First-principles data

When SNF3 (Pnma) is calculated with HSE06+D3, the theoretical smallest direct gap is 6.394 eV. When Bi3InS6 (R3m) (at 1.5 GPa) is calculated with HSE06+D3, the theoretical smallest direct gap is 1.374 eV. We ran rVV10 on a 2D sheet of gallium(II) sulfide (C2/m) (2 layers) and found that its theoretical smallest direct gap is 1.850 eV. As measured, bulk GaS (P63/mmc) has a smallest direct gap of 2.79 eV (powder, diffuse reflectance). When LiTaN2 (I-42d) is calculated with DSH, the theoretical smallest direct gap is 3.964 eV.